Calculated properties

| Formula | Symmetry | Case | Method | Average volume per atom [Å³ per atom] | experiment |
|---|---|---|---|---|---|
| NiCoO3 | R3 | - | r2SCAN+U | 9 | - |
| r-boron nitride | R3m, no. 160 | under biaxial strain of +1.5% in the (0001) plane | GFN1-xTB (tight binding) | 9 | unstrained BN (F-43m): volume = 5.91 Å³/atom (diffraction) |
| SnSi4Ge4C | Cm | +2.25% biaxial strain in the (100) plane | GGA-PBEsol | 20 | - |
| ScHf2Rh4Zn | R-3m, no. 166 | - | r²SCAN | 16 | - |